First-principles data

Calculations on Al2O3 [Pbcn] with the RPA on formation and cohesion (on r²SCAN's orbitals) yield an atomisation energy per atom within the random phase approximation (RPA) of 6.08 eV per atom and a RPA-calculated E_form of -3.31 eV per atom. Measurements on Al2O3 (R-3c) find a formation enthalpy of -1675 kJ/mol (298.15 K). Measurements on Al2O3 (phase not stated) find a cohesive energy of 728.32 kcal/mol (0 K). Calculations on the (20-1) facet of yttrium aluminium monoclinic (YAM) (a half layer of AlO2 termination above a half layer of Y4O5, a half layer of AlO2 and AlO2) with r2SCAN yield a surface energy of 1.35 J/m^2. With r2SCAN, we obtain for Zn2GaTaN4 [Pmn21] an average volume per atom of 12.2 Å³ per atom. With r2SCAN, we obtain for C26H22Br2N2O2 [P-1] a non-SOC r2SCAN band gap of 2.10 eV. Calculations on Si2S [P63/mmc] with HSE06+D3 yield a theoretical min. direct gap of 0.08 eV, a ρ of 2.29 g/cm³ and a signed distance to the hull of all other phases (positive above) of 444 meV per atom. With r2SCAN, we obtain for Ag3Ca3Ga8 [Immm] a n(Ag 4d) per atom summed over filled states of 9.8, a mean energy of the filled silver 4d states measured from the Fermi level of -5.21 eV, a n(Ga 4s) per atom summed over filled states of 1.2, a mean energy of the filled gallium 4s states measured from the Fermi level of -6.60 eV, a n(Ga 4p) per atom summed over filled states of 2.5 and a mean energy of the filled gallium 4p states measured from the Fermi level of -3.07 eV. With r2SCAN, we obtain for CuInYZn [F-43m] a plasma frequency of 5.82 eV, a Fermi velocity vF (rms) of 9.59 ×10⁵ m/s and a ρ0λ product of 14.0 ×10⁻¹⁶ Ω m². With r²SCAN with spin–orbit coupling, we obtain for GeIrLiZr [F-43m] a bandgap (r2SCAN, SOC included) of 1.84 eV.